{"formula": "AlPS4", "sg": "P222, #16", "xc": "r²SCAN+rVV10", "theoretical minimum direct band gap [eV]": 3.04}
{"formula": "Rb3AuSn4", "sg": "Pmmn", "xc": "DFT-HSE06", "theoretical minimum direct band gap [eV]": 1.14, "theoretical band-gap energy (incl. SOC) [eV]": 0.90}
{"formula": "Hf2ZrO6", "sg": "P4_2/nmc, #137", "xc": "DFT-HSE06", "theoretical minimum direct band gap [eV]": 6.04}
{"formula": "NaBe2F5", "sg": "C2/c", "xc": "DFT-HSE06", "theoretical minimum direct band gap [eV]": 10.47}
{"formula": "LiSO3F", "sg": "C2/m, #12", "xc": "DFT-HSE06", "theoretical minimum direct band gap [eV]": 8.04}
{"formula": "TlBO2", "sg": "P2_1, #4", "xc": "DFT-HSE06", "theoretical minimum direct band gap [eV]": 4.11}
{"formula": "ZnP2O6", "sg": "Cc, #9", "xc": "DFT-HSE06", "theoretical minimum direct band gap [eV]": 7.02}
{"formula": "ZnInPS", "sg": "Pmn2_1, #31", "xc": "DFT-HSE06", "theoretical minimum direct band gap [eV]": 1.82, "ρ [g/cm3]": 4.41, "energy above the lowest-energy combination of other phases [meV atom⁻¹]": 45}
{"formula": "Sr2Sb2O2S3", "sg": "C2/c, #15", "xc": "DFT-HSE06", "theoretical minimum direct band gap [eV]": 2.69, "measured": "Sr2Sb2O2S3 (P21/c): band gap = 2.44 eV (powder, diffuse reflectance)"}
{"formula": "HB4O5F3", "sg": "P1, #1", "xc": "DFT-HSE06", "theoretical minimum direct band gap [eV]": 9.66}
{"formula": "Na2PdH6", "sg": "P4_2/mnm, #136", "xc": "DFT-HSE06", "theoretical minimum direct band gap [eV]": 4.66}
{"formula": "BaAu2O2", "sg": "I4_1/amd, #141", "xc": "DFT-HSE06", "theoretical minimum direct band gap [eV]": 2.63}
{"formula": "GeSi", "sg": "P6_3mc, #186", "xc": "DFT-HSE06", "theoretical minimum direct band gap [eV]": 1.34}
{"formula": "Te2Cl", "sg": "C2/m, #12", "xc": "r²SCAN+rVV10", "theoretical minimum direct band gap [eV]": 0.81}
{"formula": "Na2LiGaP2", "sg": "P-4m2", "xc": "HSEsol", "theoretical minimum direct band gap [eV]": 1.33, "ρ [g/cm3]": 2.83, "energy above the lowest-energy combination of other phases [meV atom⁻¹]": 30}
{"formula": "Cd3Te2I2", "sg": "P-4m2, #115", "xc": "DFT-HSE06", "theoretical minimum direct band gap [eV]": 2.16}
{"formula": "Hg2GeF6", "sg": "P-1, #2", "xc": "r²SCAN+rVV10", "theoretical minimum direct band gap [eV]": 3.20}
{"formula": "BiFeF6", "sg": "R-3, #148", "xc": "r²SCAN+U", "theoretical minimum direct band gap [eV]": 3.15}
{"formula": "KCa4(BO3)3", "sg": "Ama2, #40", "xc": "DFT-PBEsol", "theoretical minimum direct band gap [eV]": 4.75}
{"formula": "Tl2Ag2TeS", "sg": "Pmc21", "xc": "DFT-HSE06", "theoretical minimum direct band gap [eV]": 1.37}
{"formula": "LiAgMg2F6", "sg": "Immm", "xc": "DFT-HSE06", "theoretical minimum direct band gap [eV]": 4.67}
{"formula": "Lu2Mn3Se6", "sg": "C222, #21", "xc": "DFT-HSE06", "theoretical minimum direct band gap [eV]": 1.05}
{"formula": "inverse perovskite LiSrH3", "sg": "Pm-3m", "xc": "DFT-HSE06", "theoretical minimum direct band gap [eV]": 3.95}
{"formula": "NaPbFe2O6", "sg": "P312, #149", "xc": "DFT-r2SCAN", "theoretical minimum direct band gap [eV]": 0.53}